DFT results

Formula; Space group; System; Functional; Remark; Result; experiment
AsP; P3m1; -; r²SCAN+rVV10; -; "onset of interband transitions 1.79 eV; solar absorptivity of the opaque material 68 %; T_lum (film thickness 10 nm) 52 %; spectral extent of optical hyperbolicity 0.00 eV; interband ε2 averaged over 800–2500 nm 0.00"; -
Hg3AsS4Cl; P63mc; -; HSE06, corrected for spin-orbit coupling; -; theoretical bandgap 2.53 eV; band gap = 2.41 eV (optical absorption)
La3Zn3In2; Cmcm; -; r²SCAN; -; "unscreened Drude plasma energy 2.31 eV; smallest eigenvalue of the unscreened plasma frequency tensor 2.06 eV; lowest volume plasmon energy Ep 11.96 eV; plasmonic figure of merit −ε′/ε″ at 633 nm 0.07; solar absorptivity of the opaque material 42 %; T_lum (film thickness 10 nm) 23 %"; -
Nb2Ru6B; Fm-3m; -; SevenNet-0 (machine-learned potential); -; cell volume per atom 14.1 Å3/atom; -
Sc2S3; Fddd; interstitial Sc; r²SCAN with HSE06 band edges; further charges may be stable; "E(+3/+2) - E_VBM 1.85 eV; E_CBM - E(+3/+2) 0.15 eV"; -
corundum Al2O3; R-3c; arsenic interstitial migration, -1 charge state; r²SCAN; -; Em (3D) 1.33 eV; -
RaIrF6; R-3m; -; r²SCAN; -; "effective density of states in the valence band at 300 K 6.2e+20 cm⁻³; energy separation to the next valence band of the same spin 0.00 eV; absolute energy difference between the majority- and minority-spin VBMs 0.26 eV"; -
Al7BN8; Cm; beryllium substituting for boron; DD-RSH-CAM; further charges may be stable; "ZPL position for electron capture by a center of charge 0 4.43 eV; reorganisation energy λ for electron capture by a centre of charge 0 1.19 eV; mean energy of the phonons coupled to electron capture by a center of charge 0 72 meV; lower-bound estimate of the Huang–Rhys parameter S for electron trapping in charge state 0 16.6; configuration-coordinate crossing-point barrier for electron capture by the 0 charge state 2.21 eV; peak photon energy emitted if electron capture by the 0 charge state is radiative 3.24 eV"; -
Nb2AuAl; P4/mmm; -; r²SCAN; -; "ωp 5.03 eV; root mean square (RMS) electron velocity on the Fermi surface 4.94 ×10⁵ m/s; ρ0 × λ 10.3 ×10⁻¹⁶ Ω m²; ωp,min 3.70 eV; max. plasma freq. 5.57 eV; resistivity–mean free path product along the best axis 8.45 ×10⁻¹⁶ Ω m²"; -
Ba2CuUO6; I4/m; -; r²SCAN shifted to the HSE06 gap; -; "refractive index perpendicular to the c axis at 589 nm 2.23; refractive index nc at 589 nm 2.11"; -
ScAgSn2Se4; P1; -; BLYP; doubtful: it includes the strain energy of another functional's geometry; formation energy per atom -0.75 eV atom⁻¹; -
In2BiSbS2; Cm; uniaxially strained by -3% along [010], zero transverse strain; HSE06+D3(BJ); -; lowest q = 0 optical phonon frequency ν_opt (minus sign if imaginary) 50.15 cm⁻¹; -
PdH2Br6; C2/c; -; r²SCAN+rVV10; -; "electron mass parallel to the b-axis 0.90 mₑ; effective mass mn* for electrons 13° away from the a axis 0.95 mₑ; electron effective mass at 13° from c* 3.0 mₑ"; -
ZnSn3Sb4; R3m; -; r²SCAN+rVV10; -; "orbital-resolved DOS at EF for Zn 3d (eV⁻¹ per Zn atom) 0.016; orbital-resolved DOS at EF for Sn 5s (eV⁻¹ per Sn atom) 0.054; orbital-resolved DOS at EF for Sn 5p (eV⁻¹ per Sn atom) 0.079; orbital-resolved DOS at EF for Sb 5s (eV⁻¹ per Sb atom) 0.020; orbital-resolved DOS at EF for Sb 5p (eV⁻¹ per Sb atom) 0.19"; -
Sc5Sb4S(110) surface; I4/mmm; 5.7 Å thick; r²SCAN+SOC; doubtful: it includes the strain energy of another functional's geometry; specific surface energy 0.51 J/m2; -
zinc-blende CdS; -; +0.5% equibiaxial strain in (110); DD-PBE0; -; theoretical bandgap 2.06 eV; unstrained CdS (cubic, F-43m): band gap = 2.5 eV (direct)
YCuAuGa2; P4/nmm; -; r²SCAN; metallic, and in good metals electrons carry most of the heat; "bulk modulus divided by modulus of rigidity 2.68; longitudinal acoustic velocity 4.22 km s⁻¹; transverse elastic wave velocity vt 2.11 km s⁻¹; Debye velocity 2.36 km s⁻¹; characteristic Debye temperature Θ 268 K; minimum lattice thermal conductivity 0.68 W m-1 K-1"; -
PtP2S6; C2; interstitial H; HSE; -; "E(+1/0) - E_VBM 1.41 eV; E_CBM - E(+1/0) 0.50 eV; E(0/−1) - E_VBM 1.67 eV; E_CBM - E(0/−1) 0.24 eV"; -
GeO2; C2/m; (001) surface, 19.6 Å film; HISS; -; E_vac − E_CBM 4.83 eV; -
C26H31NO3; P1; -; r²SCAN+rVV10; -; "band gap pressure coefficient -4.5 meV/GPa; theoretical ∂Eg/∂(ln V) 0.06 eV; theoretical slope of the minimum direct gap vs. ln(V/V0) 0.04 eV; bulk modulus 12.8 GPa"; -
TaNb5AsBi5; Imm2; -; r²SCAN+SOC; doubtful: it includes the strain energy of another functional's geometry; formation energy per atom 0.19 eV atom⁻¹; -
ferroelectric BaAl2O4; -; fluorine substituting for oxygen, crystallographic site 6c, frac. coords. [-0.0, 0.82, 0.73]; r²SCAN with HSE06 band edges; -; "E(+1/−1) - E_VBM 4.93 eV; E_CBM - E(+1/−1) 0.88 eV"; -
Ag2ZnSiSSe3; Cm; -0.8% biaxial strain in the (100) plane; PET-OMAD-S (machine-learned potential); -; lowest q = 0 optical phonon frequency ν_opt (minus sign if imaginary) 41.20 cm⁻¹; -
HfxZr1−xS2 (x = 0.257); P-3m1; random-alloy phase; r²SCAN+rVV10; -; "average first-neighbour Hf–S interatomic distance 2.54 Å; average first-neighbour Zr–S interatomic distance 2.56 Å"; -